crystal, space group, system, functional, remark, result, observed
TaN, P-62m, -, r²SCAN, -, atomic volume 11.4 Å³ per atom, volume = 11.34 Å³/atom (diffraction)
K2TaNbO6, Cm, -, r²SCAN, without LO-TO splitting, ω_max(Γ) 837 cm⁻¹, -
LiZn2, I4_1/amd, -, "r2SCAN, from the optical spectrum", -, "ωp,intra 7.55 eV", -
AlB2-type YB2, -, -, r²SCAN, -, DOS within ~0.2 eV of EF 0.286 states/eV per atom; mean Fermi velocity ⟨vF⟩ 6.517 10⁵ m/s; free-carrier plasma energy averaged over all directions 5.206 eV; in-plane Drude plasma frequency 5.407 eV; c-axis Drude plasma frequency 4.777 eV; orientationally averaged ρλ figure of merit 12.22 10⁻¹⁶ Ω m², -
B2 TiFe, -, -, r²SCAN, -, planar-surface αs 44 %; plasmonic figure of merit −ε′/ε″ at 633 nm 0.00; R(633 nm) 59 %; light transmittance τv of a layer of thickness 10 nm under daylight illumination 10 %; difference in %R between polarizations (λ = 633 nm) 0 points; mean imaginary relative permittivity ε″ due to interband transitions in the 800–2500 nm range 17.7, -
c-BN, -, ε_biax = -0.5% in the (001) plane, PBE+D3(BJ), -, calculated band gap 4.41 eV, "unstrained BN (cubic, F-43m): band gap = 6.1 eV"
chalcopyrite AgFeSe2, -, -, HSE, -, calculated minimum direct band gap 1.81 eV, -
ilmenite-type TlSbO3, -, -, r2SCAN with spin-orbit coupling, -, spin splitting at the bottom of the conduction band with the r2SCAN meta-GGA 0.000 meV; r2SCAN spin splitting at the valence band maximum 0.000 meV; r²SCAN linear spin-splitting constant α_CBM 0.00 eV Å; r²SCAN linear spin-splitting constant α_VBM 0.00 eV Å; valley splitting energy at the top of the valence band with the r2SCAN meta-GGA 0.000 meV, -
TaNbRu2, P4/mmm, -, WC, -, DOS within ~0.2 eV of EF 0.841 states/eV per atom; mean Fermi velocity ⟨vF⟩ 4.141 10⁵ m/s, -
YScInN3, P3m1, -, GGA-PBEsol, -, "lowest zone-centre optic mode frequency (negative when imaginary) 104.7 cm⁻¹; orientationally averaged electronic relative permittivity εr,∞ 9.421; mean phonon thermal conductivity κph at a temperature of 300 K 8.666 W/(m K); lattice thermal conductivity perpendicular to the c axis at 300 K 9.490 W/(m K); lattice thermal conductivity parallel to c (300 K) 7.017 W/(m K); Tr(κL)/3 at 300 K with zero isotopic mass variance 8.671 W/(m K)", -
In3GaP4, R3m, "neutral point defect In_P (site 2 of 4), 32-atom supercell", GGA-PBEsol, doubtful, net μ_spin per cell 0.214 Bohr magnetons; highest spin magnetic moment among all atomic sites 0.029 Bohr magnetons, -
La2O2Te, I4/mmm, "(001) biaxial strain, ε∥ = +4.5%, ε⊥ = 0", GGA-PBEsol, -, hole effective mass (harmonic mean over directions) 0.551 m₀; strain energy 48.02 meV atom⁻¹; avg. in-plane stress (+ = tension) 7.321 GPa, -
Cs6S11, Cm, -, r2SCAN+rVV10, -, D_calc 3.39 g/cm^3; formation energy ΔEcp relative to the most competing phases 33 meV atom⁻¹; E_coh 3.15 eV atom⁻¹, -
KBePO4, Pna21, -, r²SCAN, -, optical permittivity ε_opt 2.42, -
KNa2AgBr4, I-4m2, -, "r2SCAN, of the electrons alone, at long wavelengths", -, optical anisotropy Δn 0.016; refractive index 1.783, -
WOBr3, C2/m, -, r²SCAN, -, calculated band gap 0.63 eV, -
Tc7CuSi13, Cc, -, r²SCAN, without LO-TO splitting, ω_max(Γ) 516 cm⁻¹, -
WOsFeB2, Pnnm, -, GGA-PBE, -, highest spin magnetic moment among all atomic sites 1.130 Bohr magnetons, -
PtTe, P6_3/mmc, "(10-10) facet, d_slab = 11.0 Å", GGA-PBE, -, WF 4.53 eV, -
CrMnS2, Imm2, -, MACE-MPA-0 (machine-learned potential), without LO-TO splitting, ω_max(Γ) 246 cm⁻¹, -
Sr2MgH6, P-3m1, "element: H, temperature: 600, vacancies: 2", "PET-MAD corrected by r2SCAN, by classical dynamics", -, "log₁₀ Dtr of H (or upper bound) at 600 K for a vacancy fraction of 2% on its sublattice (classical MD, DFT-corrected potential) -5.72 cm²/s; log₁₀ σ_H (ionic, 600 K, 2% of H sites vacant, value or upper limit) -0.31 log₁₀ of S/cm; activation energy of hydrogen self-diffusion with 2% vacancies on the hydrogen sublattice from molecular dynamics with a DFT-corrected interatomic potential 0.20 eV", -
MoCr3, Cmmm, uniaxially strained by +2% along [010], GGA-PBE, -, DOS within ~0.2 eV of EF 0.785 states/eV per atom; mean Fermi velocity ⟨vF⟩ 4.678 10⁵ m/s, -
K2LiCuO2, Fmmm, -, r²SCAN, -, ΔHf -1.31 eV atom⁻¹, -
EuLu3Al4, I4/mmm, -, r²SCAN, -, incompressibility 63 GPa, -
Rb2K2O(O2), Cmmm, start: HSE06, G₀W₀@HSE06, -, smallest direct quasiparticle gap from G0W0 on top of HSE06 3.47 eV; minimum direct gap minus fundamental gap (G0W0 on HSE06) 0.13 eV, -
PtRhSBr5, P-1, -, r2SCAN+rVV10, -, maximum eigenvalue of the hole effective-mass tensor 3.85 m₀; separation ΔE between the top valence band and the next lower band at the hole band edge 0.27 eV; closest approach in energy of the next band to the lowest conduction band in the vicinity of the CBM 0.21 eV; minimum VB1–VB2 splitting over states near the VBM 0.09 eV; electron effective mass along the lightest in-plane direction 0.69 m₀; conduction-band effective mass ratio in the layer plane (heaviest to lightest direction) 18.7, -
Nb2O5, I41/amd, -, "an independent-particle absorption spectrum (r2SCAN, shifted to HSE06's gap)", -, birefringence (λ = 589 nm) 0.220; refractive index at 589 nm 2.37; calculated absorption onset relative to the band gap 0.85 eV, "Nb2O5 (B, C2/c): refractive index = 2.64 (at 632.8 nm)"
Nb2MoCN2, P-6m2, -, GGA-PBE, -, atomic volume 10.9 Å³ per atom, -
antiperovskite Mn4N, -, -, r²SCAN, -, atomic volume 12.5 Å³ per atom, volume = 11.57 Å³/atom (diffraction)
2H-SiC, -, ε_biax = +0.8% in the (0001) plane, PBE+D3(BJ), -, atomic volume 10.6 Å³ per atom, unstrained SiC (P63mc): volume = 10.34 Å³/atom (diffraction)
fcc Hf, -, -, GGA-PBE, -, DOS within ~0.4 eV of EF 1.467 states/eV per atom, -
CaGa2SiO6, P21, -, r²SCAN, -, D_calc 3.62 g/cm^3; formation energy ΔEcp relative to the most competing phases 105 meV atom⁻¹; E_coh 5.54 eV atom⁻¹, -